Benchmark for tetragonal PdO

### Heat capacity at 300 K
| source | value | notes |
|---|---|---|
| PET-OMAD-S (machine-learned potential) | 38.88 J/(K mol PdO) | calculated |
| PBEsol, quasi-harmonic to first order, at constant pressure | 39.2 J/(K mol PdO) | calculated |
| PBEsol | 38.48 J/(K mol PdO) | calculated |
| PBE | 39.66 J/(K mol PdO) | calculated |
| r2SCAN | 38.48 J/(K mol PdO) | calculated |
| expt. | 31.4 J/(mol K) | heat capacity, 298 K |
| expt. | 7.53 cal/(mol K) | heat capacity, 298 K |
| expt. | 7.44 cal/(mol K) | heat capacity, 291 K |
| expt. | 31.41 J/(mol K) | heat capacity, 298 K |

### Cohesive energy
| source | value | notes |
|---|---|---|
| r2SCAN | 4.06 eV/atom | calculated |
| the RPA on formation and cohesion (on r2SCAN's orbitals) | 3.58 eV/atom | calculated |
| r2SCAN+rVV10 | 4.24 eV/atom | calculated |
| PBE | 3.87 eV/atom | calculated |
| expt. | 741 kJ/mol, or 3.84 eV per atom | heats of formation |

### Highest zone-center phonon (calculated without LO-TO splitting)
| source | value | notes |
|---|---|---|
| SevenNet-0 (machine-learned potential) | 439.8 cm⁻¹ | calculated |
| RPBE | 544.1 cm⁻¹ | calculated |
| AM05 | 594.5 cm⁻¹ | calculated |
| PBEsol | 600.8 cm⁻¹ | calculated |
| PET-MAD-S 1.6+D3(BJ) (machine-learned potential) | 650.7 cm⁻¹ | calculated |
| PET-OMat-S (machine-learned potential) | 604.3 cm⁻¹ | calculated |
| r2SCAN | 606.3 cm⁻¹ | calculated |
| PET-OMAD-S (machine-learned potential) | 623.2 cm⁻¹ | calculated |
| PBE | 561.1 cm⁻¹ | calculated |
| LDA | 632.8 cm⁻¹ | calculated |
| expt. | 651 cm⁻¹ | single crystal, polarized Raman scattering |

### Thermal expansion at 300 K
| source | value | notes |
|---|---|---|
| r2SCAN | 5.1 10⁻⁶/K | calculated |
| PET-OMAD-S (machine-learned potential) | 5.683 10⁻⁶/K | calculated |
| PBEsol, quasi-harmonic to first order | 5.9 10⁻⁶/K | calculated |
| PBEsol, fully quasi-harmonic | 6 10⁻⁶/K | calculated |
| PBE | 6.61 10⁻⁶/K | calculated |
| PBEsol | 5.219 10⁻⁶/K | calculated |
| expt. | 6.7 10⁻⁶/K | tetragonal, along a, 293 to 1023 K |

### Entropy at 300 K
| source | value | notes |
|---|---|---|
| PET-OMAD-S (machine-learned potential) | 41.6 J/(K mol PdO) | calculated |
| r2SCAN | 40.6 J/(K mol PdO) | calculated |
| PBEsol | 40.7 J/(K mol PdO) | calculated |
| PBE | 42.64 J/(K mol PdO) | calculated |
| expt. | 39.58 J/(mol K) | standard entropy, 298.15 K, adiabatic calorimetry |